[r²SCAN] K4ZnO3 (P-1): elastic stiffness C11 = 55.1 GPa, elastic stiffness C12 = 24.5 GPa, elastic stiffness C13 = 25.2 GPa, elastic stiffness C22 = 44.9 GPa, elastic stiffness C23 = 25.2 GPa, elastic stiffness C33 = 36.3 GPa
[r²SCAN] Ag₂Al₂Se₂TeS (P1): electron band mass = 0.19 m0
[r2SCAN+U] CeMoBO₆ (P2₁/c): Vzz(Mo) = 11.0 ×10²¹ V/m², Mo-site field-gradient asymmetry parameter = 0.11, Mo quadrupolar coupling magnitude = 5.86 MHz, highest Mo NQR frequency = 1.75 MHz, Vzz(B) = 2.73 ×10²¹ V/m², B-site field-gradient asymmetry parameter = 0.47
[r²SCAN] Yb7Co4InGe12 (P4/m): minimum Co–Ge interatomic distance = 2.32 angstrom, minimum Yb–Ge interatomic distance = 2.93 angstrom, minimum In–Ge interatomic distance = 2.97 angstrom
[r2SCANh] EuFCl (P4/nmm), -1% uniaxial strain along [001]: calculated band gap Eg = 1.8 eV
[r²SCAN] SrMgCuSn2 (I-4m2): density of states at the Fermi level = 0.22 per eV per atom
[HSE06] orthorhombic LaScO₃: calculated smallest direct gap = 5.85 eV; vs observed: band gap = 6.0 eV (onset of optical conductivity)
[r2SCAN+rVV10] C16H14INS (P-1): Vzz(N) = -5.05 ×10²¹ V/m², N-site field-gradient asymmetry parameter = 0.04, N quadrupolar coupling magnitude = 2.50 MHz, highest N NQR frequency = 1.90 MHz, Vzz(S) = 15.9 ×10²¹ V/m², S-site field-gradient asymmetry parameter = 0.49
[r²SCAN] InGa₂N₃ (Cmc2₁), (310) surface, InGa₂N₂-terminated, with N beneath, from the bulk band edges: surface IP = 5.7 eV
[r²SCAN] V₂Co₃Zn (P4/mmm): elastic stiffness C11 = 284 GPa, elastic stiffness C12 = 156 GPa, elastic stiffness C13 = 142 GPa, elastic stiffness C33 = 267 GPa, elastic stiffness C44 = 115 GPa, elastic stiffness C66 = 153 GPa
[r²SCAN] AgPd₂Te₃ (P3̄m1): density of states at the Fermi level = 0.21 per eV per atom
[RPA@r2SCAN] LaSc₂NC₂ (P3̄m1): formation energy per atom = -0.5 eV/atom
[r²SCAN] Zr2MnPd (P4/mmm): shear modulus = 42.7 GPa, tensile modulus = 113 GPa, Poisson ratio = 0.33, crystallographic density Dx = 7.66 g/cm3, B = 108 GPa, universal elastic anisotropy index = 1.3
[r²SCAN] cubic Na₃Sb (Fm3̄m): cell volume per atom = 26 Å^3/atom; vs observed: Na3Sb (P63/mmc): volume = 29.48 Å³/atom (diffraction)
[r²SCAN] Ta₃Ru₂Rh (P4/mmm): density of states at the Fermi level = 0.62 per eV per atom
[MS1] Y₆LuGaO (F4̄3m): cell volume per atom = 26 Å^3/atom
[r2SCAN+rVV10] AlSeCl₇ (P1): elastic stiffness C44 = 7.4 GPa, elastic stiffness C55 = 7.3 GPa, elastic stiffness C66 = 9.3 GPa, elastic stiffness C14 = 0.1 GPa, elastic stiffness C15 = -1.0 GPa, elastic stiffness C16 = 1.5 GPa
[r²SCAN] Sc₂Mo₃Si₄ (P2₁/c): bare conduction-electron plasma energy Ep = 1.57 eV, lowest principal unscreened plasma frequency = 1.47 eV, lowest plasmon energy = 19.53 eV, percentage of solar radiation absorbed by an opaque slab = 46 %, VLT (10 nm film) = 23 %, energy width ΔE of the hyperbolic window = 0.00 eV
[r2SCAN+D4] Hf₂Te (P3̄m1): shear modulus = 42 GPa, tensile modulus = 112 GPa
[r²SCAN] ZrGeAs (P4/nmm): average interband dielectric loss factor ε″ over the 800–2500 nm band = 18
[r2SCAN+U] FeGaF₆ (R3̄): energy above the hull (EAH) = 7 meV/atom, crystallographic density Dx = 4.12 g/cm3
[HISS] CaLaPt₄ (Immm): density of electronic states g(E) within roughly 0.2 eV on either side of the Fermi level = 0.665 states/eV per atom
[HSE06+BSE] SrZn₂F₆ (P3̄1m), +2% uniaxial strain along [1-100]: electron–hole binding energy of the lowest direct excitonic state = 1.747 eV, energy of the first bright exciton = 5.925 eV, n at 589 nm including e–h interaction = 1.523
[r²SCAN] ZnAlON (Pmc2₁): energy above the hull (EAH) = 59 meV/atom, cohesive energy = 4.81 eV/atom, crystallographic density Dx = 4.58 g/cm3